Calculations on HfPt₁₂Sn₃ (P4/mmm) with r²SCAN yield a calculated Eg^SOC of 0.00 eV.
Calculations on CaZn₃ (R3̄m) with r²SCAN yield a PDOS(EF) of calcium 3d orbitals per eV per atom of Ca of 0.57 and a PDOS(EF) of zinc 3d orbitals per eV per atom of Zn of 0.007.
In experiments on Nb2O5 (phase not stated) at ambient pressure, the band gap is 3.4 eV (approximate). With GW (G0W0@HSE06), we obtain for Nb₂O₅ (niobium pentoxide) (P1̄) (at 8 GPa) a calculated electronic band gap of 3.80 eV.
With r²SCAN, we obtain for Sc₃GaO₆ (Cmc2₁) (T/K = 600) a phonon thermal conductivity (κph) of 2.7 W/mK, a lattice thermal conductivity κl in the absence of isotopic disorder of 2.7 W/mK, a lattice thermal conductivity κL for 100 nm grains of 2.4 W/mK, a phononic thermal diffusivity of 0.77 mm²/s, a volumetric specific heat at constant volume of 3.47 MJ/(m³ K) and a specific-heat-weighted anharmonic phonon linewidth in percent of frequency of 5.2.
With r2SCAN shifted to the HSE06 gap, we obtain for Rb2Sr2NpO6 (C2/m) an E_onset (direct absorption, α = 1/μm) of 5.35 eV, a calculated onset energy in excess of the band gap Eg of 1.01 eV, an E_onset (direct absorption, α = 10/μm) of 5.43 eV, a direct-transition absorption coefficient α(589 nm) of 0.00 per μm and an ideal solar cell efficiency for a 0.5 μm thick absorber with direct absorption only of 0.0 %.
Calculations on 4H-gallium selenide with HSE06 yield a p-type Fermi surface complexity factor calculated with the HSE06 hybrid functional of 2.3, a smallest eigenvalue of the HSE06 hole effective mass tensor of 0.15 m_0, a HSE06-calculated hole mass mh along the highest-mass direction of 1.46 m_0, a HSE06 minimum direct VB1–VB2 splitting near the VBM of 0.33 eV, an assured p-type complexity factor at the HSE06 level of 2.3 and an assured HSE06 hole DOS effective mass of 0.66 m_0.
Calculations on C8H8N18O8 (P-1) (-1% biaxial strain in the (001) plane) with r2SCAN+D4 yield a hole eff. mass (directional harmonic avg.) of 5.017 m_0.
Calculations on SrBaAl₂ (Amm2) with LDA yield a V/N of 33.1 Å^3/atom.
Calculations on P6/mmm TaB2(10-12) on P4/nmm CaHI(001) with r2SCAN+rVV10 yield a smallest cross-interface atomic separation of 2.91 Å and an interface dipole (ID) of 0.61 eV.
Calculations on a substitutional Cu impurity at the Zn site (Cu_Zn) in MgCdZn₂S₄ (I4̄2m) (sublattice concentration 1/8) with r²SCAN yield a unit-cell parameter a of 5.537 Å, a lattice parameter c of 11.25 Å, an average distance from the impurity site to the 4 nearest atoms of 2.313 Å and a volume change per atom of -0.602 %.
Calculations on Mg₂Cd₂Hg₂Te₃S₃ (C2) with PET-MAD-S 1.6 (machine-learned potential) yield a polycrystalline transverse sound velocity of 1.684 km/s and a ΘD (elastic) of 182.7 K.
Calculations on CuGaAl₄ (I4₁/amd) with r²SCAN yield a reflectance dip wavelength of 720 nm and a reflectivity at the bottom of the spectral dip of 44 %.
Calculations on CoNiAl₂ (Fm3̄m) (at the lattice parameters of NiAgAl₂) with HSE06 yield a calculated electronic band gap of 0.00 eV.
With r²SCAN, we obtain for HfNbGe (I4/mmm) an average QTAIM atomic volume of Hf of 15.7 Å³, an average QTAIM atomic volume of Nb of 16.3 Å³ and an average QTAIM atomic volume of Ge of 22.7 Å³.
With r²SCAN, we obtain for RbNa₂Cd₂F₇ (I4/mmm) a calculated electronic band gap of 4.10 eV.
Calculations on Ba₄GeP (I4₁/amd) with r²SCAN yield a Fermi-level density of states of 0.24 per eV per atom.
Calculations on a neutral vacancy on the Si sublattice (V_Si) in W₅Si₃ (pentatungsten trisilicide) (I4/mcm) (4a position, fractional coordinates 0, 0, 0.25, silicon-rich environment) with r²SCAN yield a formation energy of the unrelaxed defect of 1.96 eV and a total magnetic moment change ΔM of 0.0 μB.
With GGA-PBEsol, we obtain for BaWF₆ (Fm3̄m) a frequency of the lowest Γ-point optical mode (negative values denote imaginary frequencies) of 32.05 cm^-1.
Calculations on PbLu₂Br₂ (R3̄m) with r2SCAN+rVV10 yield an energy offset between the first and second valence bands of 0.00 eV.
Calculations on WCoB (Pnma) with r²SCAN yield a L* value of 81, an a* coordinate in CIELAB color space of -1, a CIELAB yellow-blue coordinate b* of 5 and a chroma (C*ab) of 5.
Calculations on V₃Mo₃Sn₂ (R3̄) ((2+2) SL) with PET-MAD-S 1.6 (machine-learned potential) yield a bulk modulus B of 178 GPa.
Calculations on PdSe8Cl2 (Pbca) with HSE06 yield a calculated Eg (1L) of 2.41 eV.
With r2SCAN+U, we obtain for Ra₂CoB₆O₁₂ (R3̄) a net magnetization of 0.14 T.
With r²SCAN, we obtain for Ba2PdSn2 (C2/m) an elastic constant C46 of -1.3 GPa.
With r²SCAN, we obtain for BiBS3O12 (C2/c) a B NQCC (absolute value) of 0.403 MHz and a highest B NQR frequency of 0.207 MHz.
With HSE06, we obtain for MnP₂O₇ (P6₃/m) a max. abs. magnetic moment per Mn atom (within atomic spheres) of 2.60 μB.
Calculations on a (101̄0) slab of LaCuSi (P6₃/mmc) (outermost layer half a plane of La, subsurface CuSi) with r²SCAN yield a work function φ of 1.82 eV.
Calculations on BeHgSi₂As₄ (I4̄) with HSE06 yield a calculated electronic band gap of 1.68 eV.
With r²SCAN, we obtain for BaCaGe₂O₆ (C2/c) (spin polarization neglected) a heat of formation of -2.42 eV per atom.
With QSGW, we obtain for HgTl2PbCl4 (C2/m) (-1% biaxial strain in the (100) plane) a calculated minimum direct energy gap of 4.346 eV.
With r2SCAN+rVV10 with HSE06 band edges, we obtain for O on S's site in Ga2TeS4 (I4/m) (remark: further charges may be stable) a (1+/0) charge transition level above the VBM of 0.04 eV and a (1+/0) charge transition level below the CBM of 2.54 eV.
When CuCrO2 (R-3m) is measured, a = 2.973, c = 17.1 Å (diffraction). Calculations on CuCrO₂ (cuprous chromite) (R3̄m) with LAK yield a unit-cell parameter a of 3.030 Å and a lattice parameter c of 17.208 Å.